Calculated properties

ilmenite-type MnVO3 [#2]
functional: r2SCAN+U
crystallographic density Dx: 4.82 g/cm^3
decomposition energy ΔEd (compound minus competing phases): 11 meV per atom

SrCa4Sb4 [#64]
functional: r2SCAN+rVV10
formation enthalpy: -1.18 eV atom⁻¹

SrAu2Si2 [I4/mmm]
functional: r2SCAN meta-GGA
crystallographic density Dx: 8.99 g/cm^3
decomposition energy ΔEd (compound minus competing phases): 7 meV per atom
cohesive energy: 4.10 eV atom⁻¹
electronic density of states at the Fermi level N(EF): 0.30 per eV per atom

GeBiSbTe4 [#160], two-dimensional structure, 2-layer stack
functional: rVV10
energy of cleavage: 0.52 J/m2

PbBr2 [#136], (1 0 0) surface plane, 7.0 Å slab
functional: HSE06@PBE
remark: doubtful: the step to a band edge, which was taken from another method's bands, may not hold here
surface electron affinity: 3.27 eV

Li3BiS3 [#11]
functional: r2SCAN+rVV10
m*_DOS,e: 0.82 m_e
minimum directional electron effective mass: 0.16 m_e
energy separation to the next conduction band at the CBM: 0.17 eV
hole DOS mass: 0.65 m_e
smallest principal effective mass of holes: 0.18 m_e
effective hole mass mh* along the direction of largest mass: 17.44 m_e

Cs2VAs2 [#72]
functional: HSE06 hybrid DFT
computed E_gap: 0.86 eV

RbNa3HF3 [#221]
functional: r2SCAN meta-GGA
crystallographic density Dx: 2.68 g/cm^3
decomposition energy ΔEd (compound minus competing phases): 157 meV per atom
cohesive energy: 3.24 eV atom⁻¹

YMnO3 [#9]
functional: r2SCAN+U+rVV10
average volume per atom: 11.4 Å^3/atom
experiment: YMnO3 (P63cm): volume 12.41 Å³/atom (293 K, diffraction)

BaLaIn4 [#51]
functional: r2SCAN meta-GGA
total magnetic moment per atom: 0.13 μ_B/atom

TcBr3 [#59]
functional: r2SCAN+rVV10
average volume per atom: 27.3 Å^3/atom
experiment: volume 26.39 Å³/atom (149 K, diffraction)

LiNi2AlO4 [#65]
functional: PBE+U
average volume per atom: 9.1 Å^3/atom

MgMn2Ni3Si3 [#62]
functional: r2SCAN meta-GGA
crystallographic density Dx: 5.74 g/cm^3
decomposition energy ΔEd (compound minus competing phases): 33 meV per atom
cohesive energy: 4.48 eV atom⁻¹
electronic density of states at the Fermi level N(EF): 0.45 per eV per atom

In3NPAs [P3m1], +1.5% uniaxial strain along [0001]
functional: LAK
computed E_gap: 0.00 eV

YGa3 [Pm-3m]
functional: r2SCAN meta-GGA
total magnetic moment per atom: 0.00 μ_B/atom

TlC2O2 [#12]
functional: r2SCAN meta-GGA
ε_inf: 4.15